DFT results

| compound | space group | case | method | remark | result | measured |
|---|---|---|---|---|---|---|
| Ba3Ti2VO8 | P-3m1 | - | r²SCAN+U shifted to the HSE06 gap | - | E<sub>onset</sub> (direct absorption, α = 1/μm) 3.20 eV; calculated excess of the optical onset over the energy gap 0.24 eV; E<sub>onset</sub> (direct absorption, α = 10/μm) 3.31 eV; 589 nm absorption coefficient due to k-conserving transitions 0.00 per μm; photovoltaic efficiency limit of a 0.5 μm film from direct optical transitions 2.7 % | - |
| Co2PdPtGe2 | P4mm | - | r²SCAN+DMFT at 600 K with a fixed double counting | - | magnetic-ion character at the poorer band edge in DMFT, set to 0 if gapless or if a wide band determines the gap 0.00 % | - |
| Mn<sub>3</sub>Cr<sub>2</sub>Te<sub>8</sub> | P-3m1, no. 164 | - | r²SCAN+rVV10 | - | Te 5p orbital occupancy per atom 4.5; centre of gravity of the occupied Te 5p states with respect to the Fermi energy -2.91 eV | - |
| Li<sub>3</sub>Mg<sub>13</sub> | Amm2, no. 38 | - | r2SCAN | - | 450 nm reflectance 89 %; 550 nm reflectance 88 %; 633 nm reflectance 87 %; 650 nm reflectance 87 % | - |
| Hf4AlC2Se | P-6m2 | - | LDA | - | electronic density of states near the Fermi level (within about 0.4 eV) 0.254 states/eV per atom | - |
| alpha-silver orthovanadate | - | - | r²SCAN shifted to the HSE06 gap | - | calculated excess of the optical onset over the energy gap 0.59 eV; E<sub>onset</sub> (direct absorption, α = 10/μm) 3.24 eV; 589 nm absorption coefficient due to k-conserving transitions 0.00 per μm; photovoltaic efficiency limit of a 0.5 μm film from direct optical transitions 7.7 % | - |
| Ba<sub>2</sub>InNbO<sub>6</sub> (barium indium niobate) | Fm-3m, no. 225 | - | HSE06 | - | formation enthalpy -2.70 eV per atom | - |
| RbK2VBr6 | R3, rhombohedral | - | HSE06 | - | calculated minimum direct band gap 2.99 eV | - |
| BaIn<sub>2</sub>PbO<sub>6</sub> | R-3, no. 148 | - | mTASK | doubtful | hole conductivity effective mass (directional harmonic mean) 2.593 m0 | - |
| hcp Co | P63/mmc | - | PBEsol | - | bulk modulus B 247 GPa | bulk modulus 190 GPa (single crystal, from ultrasonic elastic constants) |
| V<sub>2</sub>Mn<sub>3</sub>Al<sub>3</sub> | Immm, no. 71 | - | r2SCAN | - | V 3d orbital occupancy per atom 4.0; centre of gravity of the occupied V 3d states with respect to the Fermi energy -1.68 eV; Mn 3d orbital occupancy per atom 5.8; centre of gravity of the occupied Mn 3d states with respect to the Fermi energy -2.69 eV; Al 3p orbital occupancy per atom 2.5; centre of gravity of the occupied Al 3p states with respect to the Fermi energy -3.61 eV | - |
| NaCrV<sub>2</sub>O<sub>7</sub> | C2, no. 5 | - | r²SCAN+U | - | formation enthalpy -2.38 eV per atom | - |
| KBiVCl<sub>6</sub> | P-31c, no. 163 | - | r²SCAN+U+rVV10 | - | on-site magnetic moment m_V 2.51 Bohr magnetons | - |
| Tc<sub>2</sub>As<sub>3</sub> | P-1, no. 2 | - | HSE06 | - | calculated band gap 0.00 eV | - |
| Cs2PaF7 | C2/c | holes | HSE06 + SOC | The holes are so heavy that they may hop rather than move in bands, which the calculation assumes | Seebeck coefficient S at T = 300 K and doping concentration 1e+18 cm⁻³ 746 uV/K; Seebeck coefficient S at T = 300 K and doping concentration 1e+19 cm⁻³ 548 uV/K; Seebeck coefficient S at T = 300 K and doping concentration 1e+20 cm⁻³ 349 uV/K; Seebeck coefficient S at T = 300 K and doping concentration 1e+21 cm⁻³ 148 uV/K | - |
| CaTi<sub>2</sub>O<sub>2</sub>(PO<sub>4</sub>)<sub>2</sub> | Fdd2, no. 43 | - | r2SCAN | signs depend on the cell's orientation | piezoelectric constant e<sub>15</sub> -0.82 C m⁻²; piezoelectric constant e<sub>24</sub> -0.01 C m⁻²; piezoelectric constant e<sub>31</sub> -0.89 C m⁻²; piezoelectric constant e<sub>32</sub> 0.02 C m⁻²; piezoelectric constant e<sub>33</sub> -0.72 C m⁻² | - |